Calculated properties

Compound & Symmetry & Theory & Result & experimental value \\
\hline
Zn3Au3Ti2 & R3m & r2SCAN & free-carrier plasma frequency 3.29 eV; √⟨v_F²⟩ 4.69 ×10⁵ m/s; λ × ρ_0 22.0 ×10⁻¹⁶ Ω m²; ħω_p,min 3.11 eV; highest plasma frequency ω_p in any direction 3.38 eV; ρ_0λ along the best axis 20.9 ×10⁻¹⁶ Ω m² & - \\
AlSiS3 & P-31m & r2SCAN+rVV10 shifted to the HSE06 gap & long-wavelength refractive index 2.45; ion-clamped dielectric constant 6.01; RI at 589 nm 2.56; optical birefringence (λ → ∞) 0.297; Δn at 589 nm 0.351; Abbe no. 17 & - \\
Zn2PtLa2 & C2/m & r2SCAN & imaginary dielectric function ε_2 (interband only) at 0.5 eV 94; imaginary dielectric function ε_2 (interband only) at 0.75 eV 56; imaginary dielectric function ε_2 (interband only) at 1 eV 39; imaginary dielectric function ε_2 (interband only) at 1.25 eV 31; imaginary dielectric function ε_2 (interband only) at 1.5 eV 23; imaginary dielectric function ε_2 (interband only) at 2 eV 11 & - \\
r-BN & R3m & r2SCAN+rVV10 & theoretical bandgap 4.61 eV & optical gap 5.95 eV (3-layer polytype, 8 K, micro-photoluminescence) \\